Compound	Space group	Method	Atomic volume [Å3/atom]	measured
Ag₂Ni₃Mn₃FePd(PO₄)₆	C2	r2SCAN+U	11.4	-
Sr2CaWO6	P21/c	r²SCAN	13.9	volume 13.84 Å³/atom (293 K, diffraction)
cesium nitride (CsN₃)	P4/mmm	r²SCAN	22.8	-
In3BP2As2	Cmm2	r²SCAN	22.8	-